Ruthenium has an atomic electron affinity of 1.05 eV. Tables give the atomic electron affinity of arsenic as 0.80 eV. What is the atomic electron affinity of cadmium? It is zero or negative, since the atom doesn't bind an extra electron. The atomic electron affinity of zirconium is 0.43 eV. The atomic electron affinity of hydrogen is 0.75 eV. What is the atomic electron affinity of neon? It is zero or negative, since the atom doesn't bind an extra electron. Tables give the atomic electron affinity of potassium as 0.50 eV. For uranium, the atomic electron affinity is 0.31 eV. The atomic electron affinity of magnesium is not positive, as its atom forms no stable anion. Mercury has no positive atomic electron affinity: its atomic anion is unbound.